First-principles data

| compound | space group | system | method | result | measured |
|---|---|---|---|---|---|
| chalcopyrite GaLiTe2 | No. 122 | at a pressure of 1 GPa | DFT-PBEsol | lattice constant a 6.242 Å; lattice constant c 11.68 Å; density 4.844 g/cm³; mean distance to the nearest neighbour 2.628 Å; shortest distance from Te to its first shell of neighbours 2.608 Å; longest distance from Te to its first shell of neighbours 2.685 Å | GaLiTe2 (chalcopyrite, I-42d) at ambient pressure: a = 6.338, c = 11.701 Å (300 K, powder XRD) |
| Co3DyAs2 | No. 12 | - | DFT-PBE | lattice constant a 15.42 Å; lattice constant b 3.782 Å; lattice constant c 9.376 Å; β of the conventional cell 106.9 ° | - |
| rock-salt NaCl | - | - | DFT-PBEsol | lattice constant a 5.608 Å; density 2.200 g/cm³; mean distance to the nearest neighbour 2.804 Å; mean distance from Na to its 6 nearest neighbours 2.804 Å | a = 5.64 Å (298 K), density 2.17 g/cm³ (rock salt) |
| AgRu3 | No. 123 | - | DFT-PBEsol | lattice constant a 2.688 Å; lattice constant c 7.851 Å; density 12.04 g/cm³; mean distance to the nearest neighbour 2.643 Å | - |
| NiCo3Si8 | No. 139 | - | DFT-PBEsol | lattice constant a 5.326 Å; lattice constant c 10.63 Å | - |
| ZnMgSi2O6 | No. 146 | - | DFT-PBE | lattice constant a 4.794 Å; lattice constant c 13.87 Å; density 4.366 g/cm³; mean distance to the nearest neighbour 1.832 Å; mean distance from Si to its 6 nearest neighbours 1.813 Å | - |
| Ir2RuWO8 | No. 47 | - | DFT-PBE | lattice constant a 3.126 Å; lattice constant b 6.482 Å; lattice constant c 6.562 Å; density 9.956 g/cm³; mean distance to the nearest neighbour 1.981 Å; shortest distance from Ru to its first shell of neighbours 1.970 Å | - |
| rutile SnO2 | No. 136 | +1% axial strain in the [001] direction | DFT-PBEsol | lattice constant a 4.756 Å; lattice constant c 3.249 Å; density 6.812 g/cm³; mean distance to the nearest neighbour 2.062 Å; shortest distance from O to its first shell of neighbours 2.062 Å; longest distance from O to its first shell of neighbours 2.081 Å | unstrained SnO2 (P42/mnm): a = 4.72, c = 3.18 Å (powder, room-temperature XRD); unstrained SnO2 (tetragonal, P42/mnm): density 6950 kg/m³ (293 K) |